First-principles data

When CsSr6N12 (I4/mmm) is calculated with r2SCAN+rVV10, the largest atomic moment is 0.26 μB, the magnetisation is 0.00 T and the size of the spin polarisation at Fermi level is 0.00 %. We ran DFT-r2SCAN on Bi$_2$In$_2$O$_7$ (Fd$\bar{3}$m) (remark: the magnetic order is undecided) and found that its largest atomic moment is 0.07 μB, its magnetisation is 0.04 T, its size of the spin polarisation at Fermi level is 46 % and its lead of parallel spins over the best other order is 0.0 meV per magnetic atom. When Cu$_5$ZnPt$_2$O$_8$ (Immm) is calculated with r2SCAN+U (remark: the magnetic order is undecided), the largest atomic moment is 0.68 μB, the magnetisation is 0.06 T and the lead of parallel spins over the best other order is -21.5 meV per magnetic atom. We ran r2SCAN+U on lithium manganese(II) phosphate (LiMnPO$_4$) (Cc) and found that its largest atomic moment is 4.13 μB, its magnetisation is 0.00 T and its lead of parallel spins over the best other order is -3 meV per magnetic atom. Measurements on LiMnPO4 (Pnma) find an ordered moment of 4.29 μB (for Mn). When Na2MnN2 (Ibam) is calculated with DFT-r2SCAN, the largest atomic moment is 1.70 μB, the magnetisation is 0.00 T and the lead of parallel spins over the best other order is -316 meV per magnetic atom. We ran HSEsol on K$_2$Gd$_2$Y$_2$O$_3$NI$_5$ (C2/m) (remark: the magnetic order is undecided) and found that its largest atomic moment is 6.84 μB and its magnetisation is 0.00 T. When Gd$_2$Ni$_2$O$_7$ (Fd$\bar{3}$m) is calculated with DFT-r2SCAN (remark: the magnetic order is undecided), the largest atomic moment is 6.78 μB, the magnetisation is 0.00 T and the lead of parallel spins over the best other order is -3 meV per magnetic atom. When BiU$_2$ON (I$\bar{4}$m2) is calculated with DFT-r2SCAN, the largest atomic moment is 1.72 μB, the magnetisation is 0.47 T, the size of the spin polarisation at Fermi level is 88 % and the lead of parallel spins over the best other order is 18 meV per magnetic atom.